We ran HSE06 on AlAsO$_{4}$ (Cmmm) and found that its theoretical bandgap energy is 3.58 eV.
When Ag3AuTe2 (R32) is calculated with HSE06, the theoretical bandgap energy is 0.93 eV. In the lab, Ag3AuTe2 (cubic petzite, I4132) shows a band gap of 0.58 eV (powder, 300 K, UV-Vis-NIR diffuse reflectance).
We ran PBE0-1/3 on Al$_{2}$InNP$_{2}$ (Imm2) (ε$_{biax}$ = -1.5% in the (001) plane) and found that its theoretical bandgap energy is 2.92 eV.
We ran HSE06 on C$_{9}$H$_{12}$BrNO$_{3}$S (P-1) and found that its theoretical bandgap energy is 5.87 eV.